First-principles data

We ran r²SCAN on uranium dodecaboride [Fm-3m, #225] and found that its total magnetic moment per atom is 0.00 μB/atom. When LiGe2N3 [Cmc2_1, #36] is calculated with r²SCAN, the explicit (electron-phonon) part of the temperature derivative of the energy gap at 300 K is -0.63 meV/K, the explicit (electron-phonon) part of the zero-point shift of Eg is -345 meV and the constant-volume vibrational band-gap renormalisation at 300 K is -442 meV. When Gd6RhCl10 [P-1, #2] is calculated with r2SCAN+rVV10, the conduction-band effective mass is 10.00 m_e. In the lab, Li2BaBe4O6 (P4/ncc) shows a band gap of 3.8 eV (undoped). We ran HSE06 on Li2BaBe4O6 [P4/ncc, #130] and found that its calculated band gap Eg is 6.90 eV. When a (1 0 0)-oriented Au3In5Sb surface [Imm2, #44] (film thickness 9.3 Å) is calculated with GAM, the calculated band gap Eg is 0.00 eV. When K2NiF4-type Sr2CoO4 is calculated with r2SCAN+U, the Sr 4d partial density of states at the Fermi level per eV per Sr atom is 0.008, the Co 3d partial density of states at the Fermi level per eV per Co atom is 0.14 and the O 2p partial density of states at the Fermi level per eV per O atom is 0.11. We ran r²SCAN on CaAlPaO5 [C2/c] and found that its conduction-band effective mass along c is 13 m_e. When Ru2RhGa3 [Cmmm, #65] is calculated with r²SCAN, the DOS at the Fermi level is 0.53 per eV per atom. We ran r²SCAN on a (1 1 0)-oriented Y2Co3Si5 surface [Ibam, #72] (terminated by a half layer of Y over Si) and found that its work function Φ is 3.84 eV. We ran r2SCAN with HSE06 band edges on BeCu on Ge(111) (remark: this method failed its lab check) and found that its electron Schottky barrier is 0.65 eV and its hole Schottky barrier is 0.01 eV. When a (001)-cut slab of Pd6NiAl2 (t_film ≈ 12 Å, surface ∥ parent {110}_tet, In replacing the outermost Al) is calculated with HSE06, the calculated band gap Eg is 0.00 eV. We ran r²SCAN on TbPtGe [Pnma, #62] and found that its Tb 5d partial density of states at the Fermi level per eV per Tb atom is 0.48, its Pt 5d partial density of states at the Fermi level per eV per Pt atom is 0.24, its Ge 4s partial density of states at the Fermi level per eV per Ge atom is 0.027 and its Ge 4p partial density of states at the Fermi level per eV per Ge atom is 0.38. We ran r2SCAN+U on Sr2ZnTeO6 [I4/m] and found that its formation enthalpy is -2.32 eV atom⁻¹. When CaTi2O2(PO4)2 [Fdd2] is calculated with r²SCAN, the per-atom electron population of the occupied Ti(3d) states is 1.9, the centre of gravity of the occupied Ti 3d states with respect to the top of the valence band is -3.01 eV, the per-atom electron population of the occupied P(3p) states is 1.0, the centre of gravity of the occupied P 3p states with respect to the top of the valence band is -5.61 eV, the per-atom electron population of the occupied O(2p) states is 5.0 and the centre of gravity of the occupied O 2p states with respect to the top of the valence band is -2.94 eV. We ran PET-MAD-S 1.6 (machine-learned potential) on Rb3KN4F2 [Cm, #8] and found that its polycrystalline shear modulus in the Voigt-Reuss-Hill approximation is 11.17 GPa, its Young's modulus (Voigt–Reuss–Hill average) is 28.86 GPa, its frequency of the highest optical mode at Γ in the computed cell is 1946 cm^-1, its alloy formation enthalpy from the C2/m parent compounds K2N2F and Rb2N2F is 3.09 meV per atom, its νH is 0.292 and its longitudinal sound velocity vl (polycrystalline) is 3.485 km s⁻¹. When Na3VSiO4(BO3) [P2_1/m, #11] is calculated with r2SCAN+U, the mean Bader atomic volume of sodium is 8.6 Å^3, the mean Bader atomic volume of vanadium is 6.9 Å^3, the mean Bader atomic volume of silicon is 2.8 Å^3, the mean Bader atomic volume of boron is 1.8 Å^3 and the mean Bader atomic volume of oxygen is 16.2 Å^3. When Sr2PtCuSb2 [P-6m2] is calculated with r2SCAN+rVV10, the total magnetic moment per atom is 0.00 μB/atom. We ran r²SCAN on α-trilithium antimonide and found that its αe is 0.559, its binding energy of the electron polaron is 20 meV, its conduction-band polaron mass is 0.33 m_e, its hole Fröhlich coupling constant is 0.892, its polaronic binding energy of a hole is 32 meV and its m_pol (holes) is 1.0 m_e. When C22H18N4O2S2 [P-1, #2] is calculated with r2SCAN+rVV10 shifted to the HSE06 gap, the index of refraction at 46° to the a-axis for a wavelength of 589 nm is 1.65, the principal refractive index at 589 nm (33° from b) is 2.07 and the n(589 nm) at 43° from c is 2.19. We ran r2SCAN+rVV10 on Ca4LaY3Se8 [R-3m, #166] and found that its formation enthalpy is -2.19 eV atom⁻¹. We ran r²SCAN on Na2BaMgI6 [Pc, #7] and found that its calculated band gap Eg is 4.12 eV. We ran HSE06 on LiBaAl3N4 [I4/m, #87] and found that its calculated direct gap Eg^dir is 3.55 eV. We ran r²SCAN on Li3GaGeO5 [Pna21] and found that its per-atom electron population of the occupied Ga(4s) states is 0.5, its centre of gravity of the occupied Ga 4s states with respect to the top of the valence band is -5.47 eV, its per-atom electron population of the occupied Ga(4p) states is 0.8, its centre of gravity of the occupied Ga 4p states with respect to the top of the valence band is -3.30 eV, its per-atom electron population of the occupied Ge(4s) states is 0.6 and its centre of gravity of the occupied Ge 4s states with respect to the top of the valence band is -6.79 eV. When BaAs3 [C2/m] (-0.8% biaxial strain in the (001) plane) is calculated with PET-OMAD-S (machine-learned potential), the volume per atom is 26.6 Å^3/atom. We ran PBEsol on a (1 0 1)-oriented Ga6Sn surface [P4/nbm, #125] (film thickness 9.4 Å) and found that its work function Φ is 4.25 eV. We ran r2SCAN+rVV10 on Y8Sn3SbTe4 [R-3m, #166] and found that its formation enthalpy is -1.36 eV atom⁻¹. When CaZnSn (P63mc) is measured, the volume is 23.86 Å³/atom (diffraction). When CaZnSn [P6_3/mmc, #194] is calculated with PBEsol, the volume per atom is 23.6 Å^3/atom. When Ba2Cu4GaGe3 [P-4m2] is calculated with r²SCAN, the Ba 5d partial density of states at the Fermi level per eV per Ba atom is 0.54, the Cu 3d partial density of states at the Fermi level per eV per Cu atom is 0.16, the Ga 4s partial density of states at the Fermi level per eV per Ga atom is 0.084, the Ga 4p partial density of states at the Fermi level per eV per Ga atom is 0.59, the Ge 4s partial density of states at the Fermi level per eV per Ge atom is 0.041 and the Ge 4p partial density of states at the Fermi level per eV per Ge atom is 0.63. When 61.5HfO2·18.3Al2O3·20.1SiO2 glass is calculated with r2SCAN+rVV10 (remark: a learned potential made the glass), the Cahill–Pohl κ_min at 300 K is 1.0 W m-1 K-1, the Cahill–Pohl κ_min in the high-temperature limit is 1.2 W m-1 K-1, the longitudinal elastic wave speed is 5.42 km s⁻¹ and the transverse elastic wave velocity is 2.89 km s⁻¹. When BaIrCuZn [R3m, #160] is calculated with HSE06, the volume per atom is 23.0 Å^3/atom. When a (1 1 0)-oriented Ru2HfSi surface [Fm-3m, #225] (terminated by Ru2HfSi over Ru2HfSi) is calculated with r²SCAN, the surface formation energy is 2.39 J m-2. When C8H12MnN2O4S [Pmc21] is calculated with r2SCAN+rVV10 shifted to the HSE06 gap, the refractive index n along [100] at λ = 589 nm is 1.74, the refractive index for 589 nm light polarised parallel to the b-axis is 1.65 and the index of refraction for c-polarized light (589 nm) is 1.65.